Simulation summary

According to DD-RSH-CAM, a native H interstitial in K2(OH)Br (space group P2_1/m) has a (+1/-1) charge transition level above the VBM of 6.01 eV and a (+1/-1) charge transition level below the CBM of 1.70 eV.

At the DFT-r2SCAN level, YSc2AgC (space group P4/mmm) shows a ΔH_f of -0.42 eV per atom.

At the r2SCAN+rVV10 level, cubic antiperovskite La3AlN (remark: metallic, and in good metals electrons carry most of the heat) shows an electronic thermal conductivity at 300 K from the Wiedemann–Franz law (r2SCAN) of 19 W/(m K), a Pugh's ratio B/G of 1.52, a longitudinal wave speed c_L of 4.79 km/s, a transverse sound velocity of 2.83 km/s, a mean sound speed of 3.14 km/s, a characteristic Debye temperature Θ of 315 K and a κ_L,min of 0.66 W/(m K).

At the r2SCAN+U level, Sr3CaMnO6 (space group R-3c) shows an electric field gradient V_zz at O of 7.13 ×10²¹ V/m², a (V_xx − V_yy)/V_zz at the O site of 0.18, an absolute value of eQV_zz/h at the oxygen nucleus of 4.41 MHz and a position of the highest-frequency peak in the oxygen NQR spectrum of 1.32 MHz.

According to DFT-r2SCAN, Ti4Zn5Ga (space group C2/m) (remark: metallic, and in good metals electrons carry most of the heat) has a Pugh's ratio B/G of 1.97, a longitudinal wave speed c_L of 5.41 km/s, a transverse sound velocity of 2.97 km/s, a mean sound speed of 3.31 km/s, a characteristic Debye temperature Θ of 399 K and a κ_L,min of 1.0 W/(m K).

At the MEAM (force field) level, L12 MnNi3 (space group Pm-3m) (-0.8% biaxial strain in the (001) plane) shows a lowest zone-center optical phonon frequency (negative if imaginary) of 211.6 1/cm.

According to DFT-r2SCAN, K2NaIrF6 (space group Fm-3m) has an energy separation between the two highest valence bands of 0.00 eV.

According to perturbation theory (r2SCAN), Hg2As3P (space group P2_1) (temperature: 600, bands: hse06, carriers: holes, doping: 19) has a high-frequency dielectric constant ε_∞ used in the AMSET calculation of 13.9.

According to DFT-r2SCAN, Ag2Pt (space group P-3m1) has a volume per atom of 16.4 Å3/atom.

According to MACE-MPA-0 (machine-learned potential), Ti4MnAu3 (space group P4/mmm) has a compression modulus of 127 GPa.

At the DFT-HSE06 level, MgZrIrCo (space group F-43m) (-1.5% biaxial strain in the (110) plane) shows a theoretical energy gap of 0.00 eV.

At the DFT-r2SCAN level, Ti2Ir3Zn2 (space group C2/m) shows an ε″ (interband, 0.5 eV) of 25, an ε″ (interband, 0.75 eV) of 26, an ε″ (interband, 1 eV) of 25, an ε″ (interband, 1.25 eV) of 21, an ε″ (interband, 1.5 eV) of 21 and an ε″ (interband, 2 eV) of 24.

According to r2SCAN+D3, melt-quenched amorphous Te0.79Ga0.14As0.07 (remark: a learned potential made the glass) has an energy of formation per atom of -0.032 eV per atom.

At the r2SCAN+U with spin–orbit coupling level, n-type conduction in hexagonal SrNiO3 (space group P6_3/mmc) shows a thermopower S with 1e+18 carriers/cm³ at 900 K of -832 μV K⁻¹, a thermopower S with 1e+19 carriers/cm³ at 900 K of -634 μV K⁻¹, a thermopower S with 1e+20 carriers/cm³ at 900 K of -436 μV K⁻¹ and a thermopower S with 1e+21 carriers/cm³ at 900 K of -240 μV K⁻¹.

According to DFT-HSE06, Zr2N2Se (space group P6_3/mmc) has a theoretical E_g^dir of 2.48 eV, a theoretical band-gap energy (incl. SOC) of 1.11 eV, a ρ of 6.35 g/cc and an E_hull (compound itself excluded from the hull) of -154 meV/atom.

According to DFT (LDA), BaAg2SnS4 (space group I222) has a theoretical energy gap of 0.30 eV. When it is measured, the band gap is 1.77 eV (powder, UV-Vis-NIR diffuse reflectance).

According to r2SCAN+rVV10 shifted to the HSE06 gap, CsRb3K2Bi2 (space group P3m1) has a theoretical absorption onset relative to the band gap of 0.27 eV, a photon energy at which the direct absorption coefficient reaches 10 μm⁻¹ of 1.71 eV, a linear absorption coefficient (direct transitions, 589 nm) of 39 per μm and an ideal solar cell efficiency for a 0.5 μm thick absorber with direct absorption only of 9.5 %.

According to r2SCAN+rVV10, Pb4Te3I2 (space group C2/m) has a hole effective mass along the b axis of 0.10 m_0, an effective hole mass parallel to a of 0.28 m_0 and a m_h* (⊥ ab plane) of 7.3 m_0.

At the HSE06 with spin–orbit coupling level, valence-band holes in Mo3Te2Se2S2 (space group P3m1) shows a thermopower S with 1e+18 carriers/cm³ at 600 K of 15 μV K⁻¹, a thermopower S with 1e+19 carriers/cm³ at 600 K of 16 μV K⁻¹, a thermopower S with 1e+20 carriers/cm³ at 600 K of 19 μV K⁻¹ and a thermopower S with 1e+21 carriers/cm³ at 600 K of 23 μV K⁻¹.

According to DFT-PBEsol, InFeNAs (space group R3m) has a mean density of states in a window of roughly ±0.2 eV centred on E_F of 0.679 states/eV per atom and a largest on-site spin moment of 1.831 Bohr magnetons.

According to r2SCAN+rVV10, the (100) surface of NF3 (space group I-43m) has an E_vac − E_VBM of 8.85 eV.

According to r2SCAN with HSE06 band edges, a native S interstitial in Y2S3 (space group Pnma) (remark: further charges may be stable) has a zero-phonon line energy E_ZPL for capture of an electron by the defect with charge +1 of 0.78 eV, an E_rel (e⁻ capture at q = +1) of 0.72 eV, a mean phonon energy of the q → q − 1 electron-capture transition with q = +1 of 24 meV, a lower bound on the Huang–Rhys factor S for electron capture in charge state +1 of 29.6 and a classical ΔE_b for nonradiative electron capture at charge +1 of 0.00 eV.

According to DFT-HSE06, a Ga-on-Zr substitution complexed with a Ge-on-Zr substitution in monoclinic ZrO2 (space group P2_1/c) (remark: a level of Ga_Zr–Ge_Zr may be missing) has an association energy for E_F at midgap (> 0 is attractive) of 0.34 eV and an association energy for neutral pair from neutral constituents (> 0 is attractive) of 0.43 eV.

According to DFT-r2SCAN, CoCu (space group R-3m) has an electric field gradient V_zz at Co of 1.66 ×10²¹ V/m², a (V_xx − V_yy)/V_zz at the Co site of 0.00, an absolute value of eQV_zz/h at the cobalt nucleus of 16.9 MHz, a position of the highest-frequency peak in the cobalt NQR spectrum of 3.62 MHz, an electric field gradient V_zz at Cu of -0.33 ×10²¹ V/m² and a (V_xx − V_yy)/V_zz at the Cu site of 0.00.

According to DFT-HSE06, a Sb-on-Al antisite defect in GaAl3Sb4 (space group P-43m) has a (+2/+1) charge transition level above the VBM of 0.58 eV, a (+2/+1) charge transition level below the CBM of 0.55 eV, a (+1/0) charge transition level above the VBM of 0.94 eV and a (+1/0) charge transition level below the CBM of 0.18 eV.

According to SevenNet-l3i5 (machine-learned potential), BaPdInSn2 (space group I4mm) has a lowest zone-center optical phonon frequency (negative if imaginary) of 48.82 1/cm.

According to DFT-r2SCAN, the MnCo2Si3(111) surface (space group Cmmm) has a surface formation energy of 1.60 J/m2.

According to DFT-r2SCAN, NaEuFeH6 (space group F-43m) has a total magnetic moment per atom of 0.00 μB per atom.

At the r2SCAN+rVV10 level, Ba2SrLaS4 (space group P2/m) shows a Re ε_r at 633 nm wavelength of 2.2 and an imaginary part of the dielectric constant at a wavelength of 633 nm of 0.69.

At the DFT-r2SCAN level, Zr6CuAu (space group Pm-3) shows a volume per atom of 20.5 Å3/atom.

At the r2SCAN shifted to the HSE06 gap level, SrMg2CrN4 (space group Pmn2_1) shows a photon energy at which the direct absorption coefficient reaches 1 μm⁻¹ of 2.99 eV, a theoretical absorption onset relative to the band gap of 0.26 eV, a photon energy at which the direct absorption coefficient reaches 10 μm⁻¹ of 3.07 eV, a linear absorption coefficient (direct transitions, 589 nm) of 0.00 per μm and an ideal solar cell efficiency for a 0.5 μm thick absorber with direct absorption only of 4.4 %.

According to DFT-r2SCAN, NaLiSiF6 (space group P312) has an energy separation between the two highest valence bands of 0.00 eV.